DFT results

| Formula | Symmetry | Case | measured | Theory | Remark | Result |
|---|---|---|---|---|---|---|
| hexagonal Hg2La | P6/mmm | (10-11) slab | - | r2SCAN+rVV10 | - | work function 3.42 eV |
| monoclinic SrSiN2 | P21/c | - | - | r²SCAN | - | strongest Raman line 299 cm-1; strongest Raman line percent of area 14; strongest Raman line efficiency 40 ×10⁻⁹ per cm per sr; total Raman efficiency 280 ×10⁻⁹ per cm per sr; mean electronic permittivity 4.43 |
| tetragonal vanadyl molybdate | P4/n | - | volume = 13.30 Å³/atom (diffraction) | r2SCAN+U+rVV10 | - | mean linear thermal expansion at 300 K 20.0 ppm/K; mean Gruneisen parameter at 300 K 0.81; thermal pressure at 300 K 1.9 MPa/K; zero point swelling 0.86 % of volume; volume at 300 K 12.92 Å³/atom; density at 300 K 4.16 g/cm³ |
| hexagonal WMnMg2N4 | P63/mmc | - | - | HSE06 | - | computed least direct gap 0.88 eV; density 7.68 g/cm³ |
| trigonal GaAg14Li3Br18 | P31m | - | - | a fit to the RPA's screening (on r2SCAN's bands) | - | inverse range of the screening 1.21 Å⁻¹ |
| triclinic (C8H14N2)Br2 | P-1 | - | volume = 10.23 Å³/atom (293 K, diffraction) | r2SCAN+rVV10 | - | volume 9.7 Å³ per atom |
| orthorhombic SnIrNi14 | Amm2 | - | - | r²SCAN | - | resistivity times mean free path along worst axis 12.5 ×10⁻¹⁶ Ω m²; spin polarisation of current 50 % |
| monoclinic lead selenate | P21/c | - | band gap = 4.3 eV (powder, diffuse reflectance) | HSE06 | - | computed widest gap near the Fermi level 5.126 eV; computed gap between filled and empty levels 5.126 eV |
| tetragonal silver indium telluride | I-42d | at 300 K | thermal conductivity = 2.05 W/(m K) (polycrystal, 295 K, laser flash) | r2SCAN+rVV10 | - | lattice thermal conductivity (a) 1.6 W/(m K); lattice thermal conductivity (b) 1.6 W/(m K); lattice thermal conductivity (c) 1.7 W/(m K) |
| tetragonal CoGdSi3 | I4mm | - | - | r²SCAN | - | interband ε2 (3 eV) 16; interband ε2 (5 eV) 12 |
| RbLiUSe3 | Cmcm | - | - | r2SCAN+rVV10 | - | distance to the next valence band of its spin 0.00 eV |
| Hf0.33Al0.24La0.23Y0.2O0.921N0.496 glass | - | - | - | r²SCAN | a learned potential made the glass | static dielectric constant 20.102 |
| bismuth oxyiodide | - | sheet, +0.75% biaxial strain in its plane | - | rSCAN | - | electron affinity 4.89 eV |
| orthorhombic lithium thioantimonite | Pna21 | - | - | r²SCAN | - | highest polar longitudinal frequency 446 cm-1 |
| cubic FeV3 | Pm-3n | (111) slab, Fe-terminated, with 3 V beneath | - | r²SCAN | - | work function 4.02 eV |
| Se60Ge30Ga10 glass | - | - | - | r2SCAN+rVV10 | a learned potential made the glass; this method failed its lab check; its conductivities tend to be low | Allen-Feldman thermal conductivity (100 K) 0.164 W/(m K); Allen-Feldman thermal conductivity (150 K) 0.177 W/(m K); Allen-Feldman thermal conductivity (200 K) 0.183 W/(m K); Allen-Feldman thermal conductivity (250 K) 0.186 W/(m K); Allen-Feldman thermal conductivity (400 K) 0.189 W/(m K); Allen-Feldman thermal conductivity (500 K) 0.190 W/(m K) |
| tetragonal Sn3Ni2Y | I4/mmm | - | - | r²SCAN | - | density 7.58 g/cm³ |
| β′-lithium nickel phosphate | - | at 300 K | - | r2SCAN+U | - | lattice thermal conductivity within one 100 nm grain (a) 6.8 W/(m K); lattice thermal conductivity within one 100 nm grain (b) 6.0 W/(m K); lattice thermal conductivity within one 100 nm grain (c) 7.1 W/(m K) |
| Sr2Zn4AlSi3 | P-4m2 | (112) surface, ending in ZnSi over Sr2Zn2AlSi | - | r²SCAN | - | outer atoms move out from slab middle (Zn) -0.36 Å; outer atoms move out from slab middle (Si) 0.15 Å |
| tetragonal Ca2Cs3I2Br5 | I4/mmm | - | - | r2SCAN+rVV10 | - | distance to the next valence band 0.00 eV |
| monoclinic Hf2Sc3 | C2/c | - | - | r²SCAN | - | formation energy 0.04 eV per atom |
| triclinic C34H22N2S6 | P-1 | - | - | r2SCAN+rVV10 | - | electrons per atom (filled shells, C 2p) 2.7; band centre from the valence band top (filled shells, C 2p) -5.35 eV; electrons per atom (filled shells, H 1s) 0.7; band centre from the valence band top (filled shells, H 1s) -5.86 eV; electrons per atom (filled shells, N 2p) 2.9; band centre from the valence band top (filled shells, N 2p) -6.74 eV |
| triclinic PtMnS4 | P-1 | - | - | PBEsol+DMFT | - | largest lasting moment of a d shell in the paramagnet 3.318 μB; largest instantaneous moment of a d shell 3.534 μB |
| InAlVF6 | P312 | - | - | r2SCAN+U | - | nearest neighbours (Al–F) 1.82 Å; nearest neighbours (V–F) 2.09 Å; nearest neighbours (In–F) 2.76 Å |
| monoclinic Pd2La5O12 | C2/m | (11-2) slab, O-terminated, with PdO4, O and 5 La beneath | - | r²SCAN | - | work function 5.30 eV |
| orthorhombic HfZnCa2S5 | Cmc21 | at 300 K | - | r²SCAN | - | median free path (heat carriers) 10 nm; median speed (heat carriers) 2.0 km/s; median lifetime (heat carriers) 5.4 ps |
| Ca2Co2Ge2N | C2/m | - | - | r²SCAN | - | bulk modulus 83 GPa |
| In2O3–Ga2O3 glass (77 mol% In2O3, 23 mol% Ga2O3) | - | - | - | r2SCAN with HSE06's shift | a learned potential made the glass | refractive index at 633 nm 2.109 |
| Mn2Ti Laves phase | - | - | - | r²SCAN | - | cohesive energy 3.85 eV per atom |
| tetragonal GaZn3Ni4Ba2 | P-4m2 | - | - | r²SCAN | - | density of states within about 0.2 eV of the Fermi level 0.550 states/eV per atom |
| Sr3Mg2Sn4 | C2/m | - | - | r²SCAN | metallic, and in good metals electrons carry most of the heat | bulk over shear modulus 1.44; longitudinal sound speed 3.97 km/s; transverse sound speed 2.38 km/s; mean sound speed 2.63 km/s; Debye temperature 250 K; minimum lattice thermal conductivity 0.49 W/(m K) |
| Hg3TeSe2 | Cc | holes | - | r2SCAN + spin-orbit coupling | The undoped crystal's own electrons and holes change the coefficient by 10 μV/K or more up to 10¹⁹ per cm³ at 300 K, up to 10²⁰ at 600 K and up to 10²⁰ at 900 K, and the second set's often at heavier doping and lower temperature too. Those values, of which some even have their sign reversed, hang on the gap, and on giving electrons and holes the same relaxation time. r2SCAN can close a real gap. HSE06 gives these bands a gap of 0.01 eV | Seebeck coefficient at 600 K (doping 1e+18 per cm³) -45 μV/K; Seebeck coefficient at 600 K (doping 1e+19 per cm³) 8 μV/K; Seebeck coefficient at 600 K (doping 1e+20 per cm³) 158 μV/K; Seebeck coefficient at 600 K (doping 1e+21 per cm³) 70 μV/K |